Calculated properties

Q: What does HSE06 give for La on Sr's site in Sr6SeS5 [C2/m] (site 4i at 0.25 0 0.75)?
A: The E(+1/0) - E_VBM is 3.30 eV and the E_CBM - E(+1/0) is 0.05 eV.

Q: What does r²SCAN give for La4Pd5Pt2 [P2/m, No. 10]?
A: The second-order elastic constant C44 is 27.0 GPa, the second-order elastic constant C55 is 24.1 GPa, the second-order elastic constant C66 is 22.3 GPa, the second-order elastic constant C15 is -2.6 GPa, the second-order elastic constant C25 is -0.5 GPa and the second-order elastic constant C35 is 0.6 GPa.

Q: What does r²SCAN+rVV10 give for ordered AgTe0.5S0.5 [Cm, No. 8]?
A: The DOS(EF) (with SOC) is 0.005 per eV per atom.

Q: What does HSE06 give for C12H17PS [P1, No. 1]?
A: The calculated bandgap is 4.41 eV.

Task: estimate the HSE06 with spin–orbit coupling result for CdS1−xSex (x = 0.6875)/HgxCd1−xSe (x = 0.6875) grown on CdS0.125Se0.875(001).
Answer: conduction band offset (Hg0.6875Cd0.3125Se relative to CdS0.3125Se0.6875) -0.870 eV, valence band offset (CdS0.3125Se0.6875 relative to Hg0.6875Cd0.3125Se) -0.477 eV, calculated band gap Eg of CdS0.3125Se0.6875 1.525 eV and calculated band gap Eg of Hg0.6875Cd0.3125Se 0.177 eV

Q: What does HSE06 give for NaLiSi2O5·2H2O [C2/c, No. 15]?
A: The calculated bandgap is 6.89 eV.

Q: What does DD-RSH-CAM give for a vacant Ta site in Sr2RhTaO6 [I4/m, No. 87]?
A: The E(−4/−5) - E_VBM is 1.91 eV and the E_CBM - E(−4/−5) is 2.31 eV.

Q: What does HSE06 give for CH6N2OS [P2_1/c, No. 14]?
A: The calculated direct band gap is 4.99 eV and the calculated SOC-corrected band gap is 4.91 eV.

Task: estimate the r²SCAN result for Mg2Pt3Al9 [Cmcm, No. 63].
Answer: interband ε2 averaged over 800–2500 nm 35

Q: What does r²SCAN give for Ca2Rh5AgB2 [P4/mbm]?
A: The plasma energy ħω_p is 4.32 eV, the root-mean-square Fermi velocity is 5.15 ×10⁵ m/s, the ρ0λ product is 14.2 ×10⁻¹⁶ Ω m², the lowest free-carrier plasma energy is 2.87 eV, the ωp,max is 6.28 eV and the resistivity–mean free path product along the best axis is 7.10 ×10⁻¹⁶ Ω m².

Task: estimate the PBEsol result for Cu3Au-type VIr3.
Answer: V/N 13.7 Å³/atom
In experiments on it, the volume is 13.85 Å³/atom (diffraction).

Task: estimate the r²SCAN result for SrMg5Au2 [Immm].
Answer: interband ε2 at 3 eV 5.1 and interband ε2 at 5 eV 2.3

Task: estimate the r²SCAN result for SrSc2O4 [Fd-3m, No. 227].
Answer: principal component of the electric field gradient at the strontium site 0.00 ×10²¹ V/m², principal component of the electric field gradient at the scandium site -4.47 ×10²¹ V/m², Sc-site field-gradient asymmetry parameter 0.00, magnitude of the Sc quadrupole coupling constant 23.8 MHz, highest zero-field quadrupole resonance frequency of the Sc nuclei 5.10 MHz and principal component of the electric field gradient at the oxygen site -3.10 ×10²¹ V/m²

Q: What does r²SCAN+rVV10 give for Y2Te3 [Fddd, No. 70]?
A: The rigidity modulus is 23.3 GPa, the elastic modulus is 57.3 GPa, the Poisson coefficient is 0.23, the crystal density is 5.38 g/cc, the inverse volume compressibility is 35.2 GPa and the universal anisotropy is 0.32.

Task: estimate the DSH result for tetragonal copper nitroprusside (FeCuC5N6O) ((001) plane strained biaxially by +1.2%).
Answer: largest local magnetic moment (spin contribution) 1.127 μB

Task: estimate the r²SCAN result for V12CuAl3 [Pmmm, No. 47].
Answer: PDOS(EF) of vanadium 3d orbitals per eV per atom of V 1.29, PDOS(EF) of copper 3d orbitals per eV per atom of Cu 0.22 and PDOS(EF) of aluminum 3p orbitals per eV per atom of Al 0.25